crystal	space group	case	functional	remark	calculated bandgap [eV]	lab value
NiSiS2Se	#12	at the lattice parameters of PdSiS2Se	LDA	-	0.6	-
SnNiAg	#129	-	HSE06	-	0.0	-
ZnSnxGe1−xP2 (x = 0.875)	#122	chemically disordered alloy	HSE06	-	1.7	-
W2MoN6	#21	-	RS-DDH+SOC	-	1.2	-
zincblende copper(I) bromide	-	at the r²SCAN equilibrium geometry	an optimally tuned hybrid with spin-orbit coupling	-	2.9	band gap = 2.91 eV (γ, 298 K, direct)
barium aluminum niobate (Ba2AlNbO6)	#225	+1% (111) biaxial strain	LAK	-	3.6	-
Pm2O5C	#63	-	HSE06	4f levels left out	5.6	-
Sn3Ni2	#164	-	HISS	doubtful: it relaxed to a cell whose proportions differ from the given one's by over 8%	0.0	-
Zr3PtS6Se2	#166	uniaxial [0001] strain of +0.8%	r2SCAN	-	0.5	-
CaCm2H8	#71	-	r2SCAN	-	0.6	-
ordered ScSn0.5Ge0.5	#194	-	r2SCAN	-	0.0	-
Si2BAs	#122	-	QSGW	-	0.9	-
CuCo2P2O8	#2	-	HSE06	-	3.4	-
GaVSe4	Pnc2	-	r2SCAN	-	0.0	-
ScAuSi	P63mc	-	HSE06	-	0.0	-
Ni7Te6O18Cl2	#148	-	HSE06	-	4.3	-
Sn4Ga2Ba3	#12	-	HSE06	-	0.0	-
InGaAl2N4	C2/m	-	PBE0	-	4.2	-
AgCrTiS4	Cm	-	HSE06	-	1.0	-
RbH2PO3S	Cm	-	HSE06	-	5.9	-
germanium disulfide (GeS2)	#152	+1.5% (0001) biaxial strain	HISS	-	3.6	unstrained GeS2 (phase not stated): band gap = 3.4 eV
CI4	I-42m	+1.6% uniaxial strain along [110], other dimensions held	HSE06+D3	-	2.2	-
ZrCs2Cl8	#12	-	r2SCAN+rVV10	-	3.1	-
B2AsSb	#115	uniaxial [001] strain of -1.5%	PBEsol	-	0.6	-
GaY2Si	#38	-	r2SCAN	-	0.0	-
Zr4TiIn5	P4/mmm	-	HSE06	-	0.0	-
HfS3	Cmcm	-	HSE06	-	1.8	HfS3 (monoclinic P2_1/m, P21/m): band gap = 2.45 eV (single crystal, UV-VIS absorption)
AgScSr2O4	#123	-	MS2	-	2.2	-
BiLuTe3	#160	-	HSE06+D3	-	1.1	-
cubic sodium chlorate	-	-	r2SCAN+D3	-	6.2	-
Sc2CeK2S6	#12	-	HSE06	-	2.4	-
PuHg3Te2F6	#12	-	HSE06	-	2.2	-